Calculated properties

1. MnAlO4 (space group I41md): r2SCAN+U energy above hull 125 meV/atom, states at Fermi level 0.32 per eV per atom, unenhanced Sommerfeld coefficient 4.44 mJ/(mol K²), density 4.42 g/cm³
2. Ru₃Rh₂Pt (space group C2/m): r²SCAN energy above hull 26 meV/atom, cohesive energy 5.91 eV/atom, states at Fermi level 1.06 per eV per atom, unenhanced Sommerfeld coefficient 15.06 mJ/(mol K²), density 14.06 g/cm³, formation energy with spin-orbit coupling -0.002 eV/atom
3. Y₂RuIr₃P₄ (space group P4̄m2): r²SCAN energy above hull 21 meV/atom, cohesive energy 6.07 eV/atom, states at Fermi level 0.35 per eV per atom, unenhanced Sommerfeld coefficient 8.3 mJ/(mol K²), density 10.16 g/cm³, formation energy with spin-orbit coupling -1.119 eV/atom
4. rock-salt ScS (space group Fm-3m): r2SCAN with the coupling to phonons Sommerfeld coefficient γ in r2SCAN 4.56 mJ/(mol K²) [experiment: Sommerfeld coefficient = 5.16 mJ/(mol K²) (below 9 K, from the specific heat, on a polycrystal)]
5. Zr₄HfCrN₆ (space group C2/m): PBEsol+DMFT electronic heat capacity coefficient γ 36.44 mJ/(mol K²)
6. HfZrCO (space group P4/mmm): PBEsol lowest optical phonon at the zone centre (negative if imaginary) 162.5 cm⁻¹, mean linear thermal expansion coefficient at 300 K 7.733 10⁻⁶/K, thermal expansion coefficient across the c axis at 300 K 8.724 10⁻⁶/K, thermal expansion coefficient along the c axis at 300 K 5.751 10⁻⁶/K, mean Grüneisen parameter at 300 K 2.012, heat capacity at constant pressure at 300 K 82.52 J/(mol K)
7. Lu₂Sc₃S₆ (space group C2/m): r²SCAN energy above hull 0.0 meV/atom, cohesive energy 5.73 eV/atom, states at Fermi level 0.42 per eV per atom, unenhanced Sommerfeld coefficient 10.9 mJ/(mol K²), density 5.14 g/cm³
8. Zr₂AuGa₃ (space group Fmmm): r²SCAN energy above hull 61 meV/atom, cohesive energy 4.49 eV/atom, states at Fermi level 0.35 per eV per atom, unenhanced Sommerfeld coefficient 4.86 mJ/(mol K²), density 9.11 g/cm³, formation energy with spin-orbit coupling -0.612 eV/atom
9. Au₈Al₃ in which palladium replaces 3 of 32 gold atoms: r²SCAN volume change on forming from the elements -2.31 %, heat of formation -0.331 eV/atom, energy above competing phases 0.0064 eV/atom
10. TiTaN3 (space group C2/m): PET-MAD, harmonic, on a structure that the potential relaxed and DFT didn't ratio of the lowest phonon gap's upper edge to its lower (1 if there is no gap) by a learned potential 1, zero-point energy by a learned potential 75.1 meV per atom, vibrational entropy at 298 K by a learned potential 86.0 J/(mol K)
11. FeCo₂In₃Ga (space group C2/m): PBEsol+DMFT electronic heat capacity coefficient γ 30.870 mJ/(mol K²)
12. Ag₂W₂O₇ (space group P1̄): r²SCAN vibrational entropy (50 K) 38 J/(mol K), vibrational entropy (100 K) 98 J/(mol K), vibrational entropy (200 K) 199 J/(mol K), vibrational entropy (298 K) 277 J/(mol K), vibrational entropy (600 K) 441 J/(mol K), vibrational entropy (1000 K) 574 J/(mol K)